Calculated properties

Q: What does DFT-r2SCAN give for tetragonal MnCoZn<sub>2</sub> intermetallic (No. 139)?
A: The computed band gap E<sub>g</sub> is 0.00 eV.

Task: estimate the MS0 result for Ru5Pt2Si2Ge2 (P3m1) (at 5 GPa).
Answer: computed band gap E<sub>g</sub> 0.00 eV

Task: estimate the DFT-r2SCAN result for tetragonal RbMnRhAs<sub>2</sub> (rubidium manganese rhodium arsenide) (No. 119).
Answer: computed band gap E<sub>g</sub> 0.00 eV

Task: estimate the DFT-HSE06 result for Ca2FeAl2HSi4BO16 (P-1).
Answer: computed band gap E<sub>g</sub> 4.02 eV

Q: What does DFT-HSE06 give for orthorhombic MnO<sub>2</sub> (manganese oxide) (No. 58) (remark: doubtful)?
A: The computed band gap E<sub>g</sub> is 1.82 eV.
Experiment gives MnO2 (phase not stated) a band gap of 0.25 eV.

Task: estimate the GW (G₀W₀@r2SCAN) result for KV3O8 (P21/m).
Answer: computed band gap E<sub>g</sub> 3.60 eV
Experiment gives it a band gap of 1.91 eV (powder, diffuse reflectance).

Q: What does DFT-HSE06 give for orthorhombic Rb<sub>2</sub>AlH<sub>2</sub>F<sub>3</sub> (No. 65)?
A: The computed band gap E<sub>g</sub> is 5.75 eV.

Q: What does M05 give for K2NaLaF6 (I4/m) (+1.5% biaxial strain in the (001) plane)?
A: The computed band gap E<sub>g</sub> is 9.04 eV.

Q: What does DFT-HSE06 give for rhombohedral NaLi<sub>3</sub>BaB<sub>6</sub>O<sub>12</sub> (No. 148)?
A: The computed band gap E<sub>g</sub> is 7.16 eV.

Task: estimate the DFT-HSE06 result for MgSi2B2O8 (P-1).
Answer: computed band gap E<sub>g</sub> 6.63 eV

Q: What does DFT-r2SCAN give for Ra₂RuF₈ (C2/m)?
A: The computed band gap E<sub>g</sub> is 0.95 eV.

Q: What does DFT-HSE06 give for tetragonal KHF<sub>2</sub>?
A: The computed band gap E<sub>g</sub> is 9.40 eV.

Task: estimate the HISS result for orthorhombic ordered Cd<sub>0.6</sub>Zn<sub>0.4</sub>Se<sub>0.2</sub>Te<sub>0.8</sub> (No. 44).
Answer: computed band gap E<sub>g</sub> 1.89 eV

Task: estimate the DFT-HSE06 result for NpSbS (P4/nmm).
Answer: computed band gap E<sub>g</sub> 0.00 eV

Q: What does r2SCAN+D3(BJ) give for the (010) surface of CuSn2As3 (Cc) (18.7 Å film)?
A: The computed band gap E<sub>g</sub> is 0.00 eV.

Task: estimate the DFT-HSE06 result for NbP2S8 (P-4n2).
Answer: computed band gap E<sub>g</sub> 2.47 eV